| formula | space group | system | functional | calculated band gap in the presence of spin-orbit coupling [eV] | measured |
|---|---|---|---|---|---|
| Heusler ScPd₂Sn | - | - | r2SCAN | 0.00 | band gap 0 eV (a metal, no gap) |
| BaSnTe₂F | P4/nmm | - | r2SCAN+rVV10 | 0.00 | - |
| K4(H3AsO4)(HSO4)2(SO4) | P-1 | - | HSE06 | 6.41 | - |
| La₃Te₅ | P6₃/mcm | - | HSE06 | 0.00 | - |
| CuIn₀.₅B₀.₅S₂ | I4̄2d | random mixed crystal | HSE06 | 2.08 | - |
| Ba3Pt2Bi4 | C2/m | - | r2SCAN+rVV10 | 0.00 | - |
| La₃IrSi₃ | C2/m | - | r2SCAN | 0.00 | - |
| Hf2TiTe6 | C2/m | - | HSE06 | 0.00 | - |